Calculated properties

DFT-r2SCAN gives Ce4CS3 (space group P2/c) a mean Bader charge (Ce) of 1.61 e, a mean Bader charge (C) of -2.07 e and a mean Bader charge (S) of -1.46 e. DFT-r2SCAN predicts that Al2WO6 (space group P-31m) has a rms displacement at 298 K (Al, c) of 0.061 Å, a rms displacement at 298 K (Al, perpendicular to c) of 0.053 Å, a rms displacement at 298 K (W, c) of 0.039 Å, a rms displacement at 298 K (W, perpendicular to c) of 0.043 Å, a rms displacement at 298 K (O, c) of 0.059 Å and a rms displacement at 298 K (O, perpendicular to c) of 0.059 Å. r2SCAN+rVV10 predicts that TlPuSiS4 (space group P-1) has a magnetisation of 0.34 T. a hybrid's calculation of manganese's light (HSE06 ΔSCF on r2SCAN+U's structure, scaled to measurement) predicts that ZnBeO2 (space group Pna2_1) has an energy of Mn²⁺'s emission of 2.236 eV. HSE06+SOC predicts that hole carriers in tetragonal AgGaS2 has a highest power factor over relaxation time (with a coefficient of at least 100 microvolt per K, 300 K) of 16 ×10¹⁰ W/(m K² s). DFT-r2SCAN gives K2LiCdF6 (space group Fm-3m) a states at the Fermi level per eV per atom of its element (Cd 4d) of 0.71 and a states at the Fermi level per eV per atom of its element (F 2p) of 0.54. DFT-r2SCAN predicts that Mg8RhBi2 (space group C2/m) has a unscreened plasma energy of free electrons of 3.72 eV, a least unscreened plasma energy over polarisations of 3.41 eV, a lowest plasmon of 12.01 eV, a sunlight absorbed by an opaque piece of 42 %, a daylight through a 10 nm film of 20 % and a width of hyperbolic range of 0.00 eV. r2SCAN+rVV10 with HSE06 band edges predicts that the point defect N(O) in massicot (PbO) has a zero phonon line (electron capture at charge 0) of 1.82 eV, a relaxation energy (electron capture at charge 0) of 0.43 eV, a mean phonon energy (electron capture at charge 0) of 35 meV and an emission peak if radiative (electron capture at charge 0) of 1.40 eV. HISS predicts that CaZr2SO8 (space group Cmmm) has a volume of 11 Å³ per atom. DFT-HSE06 gives KCuZrS3 (space group Cmcm) an energy of the cheapest swap of two unlike atoms of 2.08 eV. DFT-PBEsol predicts that CsHg2GaSe4 (space group I222) has a mean electron mass of 0.24 electron masses. HSE03 gives Cd2InN (space group R-3m) (on the lattice of Mg2InN) a density of states within about 0.2 eV of the Fermi level of 0.349 states/eV per atom and a mean Fermi velocity of 5.099 10⁵ m/s. DFT-r2SCAN gives Sc2TeO6 (space group P321) (at 300 K) a median free path (heat carriers) of 63 nm, a median speed (heat carriers) of 3.4 km/s and a median lifetime (heat carriers) of 15 ps. r2SCAN shifted to the HSE06 gap predicts that Tl3WO3F3 (space group R3) has an onset of direct absorption at 1 per μm of 4.76 eV, a calculated onset above band gap of 0.45 eV, an onset of direct absorption at 10 per μm of 4.78 eV, a direct absorption at 589 nm of 0.00 per μm and an efficiency of an ideal solar cell 0.5 μm thick by direct absorption of 0.0 %. DFT-r2SCAN gives a random solid solution of SrxBa1−xGd2O4 (x = 0.875) (space group Pnma) a mean sizes of spin moments in atomic spheres (Gd) of 6.84 μB. DFT-PBEsol predicts that CdHg3Se2Te2 (space group Cmm2) (remark: doubtful) has a mean lattice thermal conductivity at 300 K of 0.594 W/(m K) and a mean lattice thermal conductivity at 300 K with a single isotope of each element of 0.595 W/(m K).